Computed values

Within r²SCAN+U, Ca₂NiRuO₆ (calcium nickel ruthenium oxide) (space group C2/m, No. 12) is found to have a nearest-neighbour bond length d(Ru–O) of 1.91 Å, a nearest-neighbour bond length d(Ni–O) of 2.01 Å and a nearest-neighbour bond length d(Ca–O) of 2.30 Å.
Within r²SCAN, TbRu₂Ge₂ (terbium ruthenium germanide) (space group I4/mmm, No. 139) is found to have a size of the Ge NMR quadrupolar coupling CQ of 32.9 MHz and a highest nuclear quadrupole resonance frequency of germanium of 5.48 MHz.
the Ti-Ta-Sn compound TiTaSn₄ (space group I4/mcm, No. 140) was studied in r²SCAN, where its Ti 3d orbital occupancy per atom equals 2.8, its occupied Ti 3d band centre relative to EF equals -1.38 eV, its Ta 5d orbital occupancy per atom equals 4.3, its occupied Ta 5d band centre relative to EF equals -1.82 eV, its Sn 5s orbital occupancy per atom equals 1.4 and its occupied Sn 5s band centre relative to EF equals -7.12 eV.
Within r²SCAN, ordered Mg₁.₅Zn₁.₅As₂ (space group Cm, No. 8) is found to have an electron effective mass for density of states calculations of 0.20 m_0, a conduction-band effective DOS at 300 K of 2.3e+18 per cm³, an energy separation between the two lowest conduction bands of 0.53 eV, a hole effective mass mh* of 0.48 m_0, a hole density-of-states effective mass of 0.84 m_0 and a Nv at 300 K of 1.9e+19 per cm³.
Within r²SCAN, Fr2ZnF5 (space group P4/mmm) is found to have an E above hull of 0.0 meV per atom, a density ρ of 5.55 g/cm^3 and a formation energy with SOC of -2.502 eV atom⁻¹.
Within r²SCAN + SOC, Ba₃TeS₂ (space group P3̄m1, No. 164) is found to have an intrinsic electrical conductivity in the a direction divided by the relaxation time at 900 K of 0.00033 ×10¹⁸ per Ω m s and an intrinsic electrical conductivity in the c direction divided by the relaxation time at 900 K of 0.00024 ×10¹⁸ per Ω m s.
PaAs(100) on a LiAlSi(110) substrate was studied in r²SCAN+rVV10 (remark: this method failed a lab check: work of separation), where its work of separation per unit area equals 1.62 J m-2.
Within r²SCAN, the Hf-Ag-In compound Hf₂AgIn (space group P4/mmm, No. 123) is found to have a N(EF) with SOC of 0.72 per eV per atom.
Within PBEsol+DMFT, the Y-Ni-Al compound YNiAl₃ (space group Pnma, No. 62) is found to have a maximum dynamically screened moment of a d shell in the paramagnetic state of 0.026 Bohr magnetons, a largest instantaneous d-shell moment m_inst of 0.954 Bohr magnetons and a quasiparticle mass renormalisation of 1.041.
Within r²SCAN+rVV10, K₁₁InP₄O₁₆ (space group P1, No. 1) is found to have a rigidity modulus of 19 GPa and an E of 48 GPa.
Within r²SCAN, K₆MgO₄ (potassium magnesium oxide) (space group P6₃mc, No. 186) is found to have a high-frequency dielectric constant of 2.93, an ionic dielectric constant of 5.66, an index of refraction of 1.71, an optical anisotropy Δn of 0.012, a normal-incidence reflectance below the band gap of 0.069 and an electronic polarizability volume of 19.0 Å³ per formula unit.
CuPt-ordered InAlP2 (space group R3m) (at 4 GPa) was studied in PBEsol, where its calculated Eg equals 1.2 eV. Measurements on Al0.5In0.5P (alloy, F-43m) find a smallest direct gap of 2.69 eV (film, 5 K).